crystal & symmetry & lab value & functional & r2SCAN band gap before spin-orbit correction [eV] \\
\hline
monoclinic Sr$_{2}$Co(CO$_{3}$)F$_{5}$ & P2$_{1}$/c & - & r2SCAN & 2.60 \\
orthorhombic lanthanum orthotellurate (La$_{2}$TeO$_{6}$) & P2$_{1}$2$_{1}$2$_{1}$ & optical gap 4.3 eV (roughly, at an unstated temperature, from a diffuse-reflectance Tauc plot, on a powder) & r2SCAN & 3.88 \\
monoclinic NaTiO(AsO$_{4}$) & P2$_{1}$/c & - & r2SCAN & 3.56 \\
hexagonal Sr$_{3}$AsP$_{2}$ & P$\bar{6}$2m & - & r2SCAN & 0.71 \\
trigonal BaHf(PO$_{4}$)$_{2}$ & P$\bar{3}$m1 & - & r2SCAN & 5.11 \\
orthorhombic BaPbGa$_{4}$O$_{8}$ & Imm2 & - & r2SCAN & 3.90 \\
Pb2HgO2Br2 & C2/m & - & r2SCAN & 2.43 \\
monoclinic Ge$_{3}$As$_{2}$P & C2/m & - & r2SCAN & 0.77 \\
triclinic C$_{13}$H$_{9}$NO$_{3}$ & P$\bar{1}$ & - & r2SCAN & 2.54 \\
α-hafnium nitride bromide & - & - & r2SCAN & 2.52 \\
CsHSO4 & P21/c & - & r2SCAN & 6.24 \\
monoclinic NaC$_{2}$O$_{3}$N$_{2}$H$_{3}$ & P2$_{1}$/m & - & r2SCAN & 2.32 \\
CH6N8O5 & P21/m & - & r2SCAN & 3.54 \\
orthorhombic (HBr)$_{2}$(HI) & Cmc2$_{1}$ & - & r2SCAN & 3.96 \\
Pb4MgTiNb2O12 & Pmm2 & - & r2SCAN & 2.87 \\
tetragonal Na$_{2}$USiO$_{6}$ & P4$_{2}$/m & - & r2SCAN & 2.47 \\
monoclinic Ba$_{2}$(ClO$_{2}$)$_{4}$·7H$_{2}$O & C2/c & - & r2SCAN & 3.11 \\
orthorhombic AgHI$_{2}$ & Pccm & - & r2SCAN & 3.05 \\
KPO2F2 & Pnma & - & r2SCAN & 6.23 \\
cubic Ga$_{3}$AlP$_{4}$ & P$\bar{4}$3m & - & r2SCAN & 1.88 \\
monoclinic RbSeO$_{2}$F & P2$_{1}$/m & - & r2SCAN & 3.93 \\
SrHAt & P4/nmm & - & r2SCAN & 3.30 \\
cubic Tl$_{4}$CdU$_{3}$O$_{12}$ & Im$\bar{3}$m & - & r2SCAN & 1.77 \\
triclinic C$_{8}$H$_{8}$BrN$_{3}$O$_{2}$S & P$\bar{1}$ & - & r2SCAN & 3.08 \\